Y2Ni7 (Gd2Co7 type, R-3m, hexagonal axes, 54 atoms per cell, powder) was studied experimentally, and its cell volume V equals 768 Å³.
NaAu2 (C15, Fd-3m, Z = 8) was studied experimentally, and its cell volume V equals 484 Å³.
As measured, SrBi3 (AuCu3 structure, Pm-3m, Z = 1, 300 K, powder XRD) is found to have a cell volume V of 128 Å³.
As measured, H2O2 (tetragonal, P41212, 16 atoms per cell, below -0.9 C) is found to have a cell volume V of 132 Å³.
As measured, Er2Pt (Pnma, Z = 4, diffraction) is found to have a cell volume V of 287 Å³.
As measured, TiO2 (P42/mnm, Z = 2, diffraction) is found to have a cell volume V of 62 Å³.
As measured, MnCoSi (Pnma, 12 atoms per cell, diffraction) is found to have a cell volume V of 147 Å³.
As measured, PrMnO3 (orthorhombic perovskite, Pnma, Z = 4, ceramic, 300 K, Pnma setting, powder X-ray diffraction) is found to have a cell volume V of 239 Å³.
Te4O9 (R-3, hexagonal axes, 78 atoms per cell, diffraction) was studied experimentally, and its cell volume V equals 1090 Å³.
CePd2Ge2 (ThCr2Si2-type tetragonal, I4/mmm, 10 atoms per cell, x-ray powder diffraction) was studied experimentally, and its cell volume V equals 189 Å³.
As measured, PbO (Pbcm, 8 atoms per cell, diffraction) is found to have a cell volume V of 154 Å³.
As measured, HfTe2Cl12 (R-3c, hexagonal axes, Z = 18, diffraction) is found to have a cell volume V of 7850 Å³.
ErPdAl (P-62m, 9 atoms per cell, 295 K, XRD) was studied experimentally, and its cell volume V equals 175 Å³.
As measured, GaMo4Se8 (R3m, hexagonal axes, 39 atoms per cell, diffraction) is found to have a cell volume V of 787 Å³.
Fe3O4 (spinel, Fd-3m, Z = 8, 298 K) was studied experimentally, and its cell volume V equals 591 Å³.
As measured, NaCrS2 (R-3m, hexagonal axes, 12 atoms per cell, diffraction) is found to have a cell volume V of 211 Å³.
As measured, U (Cmcm, 4 atoms per cell, diffraction) is found to have a cell volume V of 82 Å³.
As measured, AgBr (rock salt, Fm-3m, 8 atoms per cell) is found to have a cell volume V of 192 Å³.
As measured, Sr2YNbO6 (P21/c, 20 atoms per cell, 293 K, diffraction) is found to have a cell volume V of 281 Å³.
Li2MgGeSe4 (orthorhombic diamond-like, Pmn21, 16 atoms per cell, single crystal, 153 K, single-crystal XRD) was studied experimentally, and its cell volume V equals 384 Å³.
As measured, Ca(HO)2 (P-3m1, Z = 1, 293 K, powder X-ray diffraction) is found to have a cell volume V of 55 Å³.
As measured, Tl (hcp, P63/mmc, 2 atoms per cell, phase stable below 230 C) is found to have a cell volume V of 57 Å³.
LiNbO3 (R3c, hexagonal axes, Z = 6, 298 K) was studied experimentally, and its cell volume V equals 318 Å³.
Co2VAl (Heusler, Fm-3m, 16 atoms per cell) was studied experimentally, and its cell volume V equals 187 Å³.